Simulation summary

According to DFT-PBEsol, B1 potassium bromide has a volume of 34.8 Å³/atom. Experimentally, KBr (Fm-3m) has a volume of 35.69 Å³/atom (diffraction).
According to PBEsol with the coupling to phonons, Zr3Ge (space group Pm-3n, No. 223) has a Sommerfeld coefficient γ of 28.61 mJ/(mol K²).
According to DFT-PBEsol, B2 cobalt aluminide (space group Pm-3m, No. 221) (remark: without LO-TO splitting) has a highest zone-center phonon frequency of 343 cm-1.
At the r2SCAN+U level, PbFeVO5 (space group C2/c) shows a volume of 13.4 Å³/atom.